According to DFT (r2SCAN), Np$_{2}$CuLiO$_{2}$Te$_{2}$ (space group #115) has a magnetic moment per atom of 0.00 μB/atom. According to DFT (r2SCAN), ZnLa$_{5}$Si$_{2}$ (space group #140) has a Si-site V$_{zz}$ of 2.36 ×10²¹ V/m² and a silicon electric field gradient (EFG) asymmetry parameter of 0.26. According to DFT (r2SCAN), HfCu$_{2}$Ba$_{2}$S$_{5}$ (space group #12) (at a temperature of 300 K) has a frequency below which phonons contribute 50% of κ$_{L}$ of 46 cm-1 and a frequency below which phonons contribute 90% of κ$_{L}$ of 99 cm-1. According to r2SCAN+rVV10, Rb2AgBi (space group Cmcm) has a B/G ratio of 2.41, a longitudinal acoustic velocity of 2.24 km s⁻¹, a transverse sound velocity of 1.16 km s⁻¹, a mean acoustic wave velocity of 1.30 km s⁻¹, a Debye temperature θ$_{D}$ of 115 K and a theoretical minimum κ$_{L}$ of 0.22 W/m-K. At the MEAM (force field) level, B19 PtV shows a wavenumber of the lowest-lying optical phonon at the Brillouin zone centre (negative if imaginary) of 88.41 cm-1. According to DFT (r2SCAN), the (0001) surface plane of V$_{2}$TiBaO$_{8}$ (space group #164) (half a plane of Ba termination above O, from the bulk band edges) has a surface ionization energy of 5.65 eV. According to DFT (r2SCAN), the (100) surface plane of Al has an electron work function of 4.33 eV. Measurements on it find a work function of 4.31 eV ((100) face). At the DFT (r2SCAN) level, In$_{2}$CuNi$_{3}$Zr$_{2}$ (space group #156) shows a theoretical E$_{gap}$ of 0.00 eV.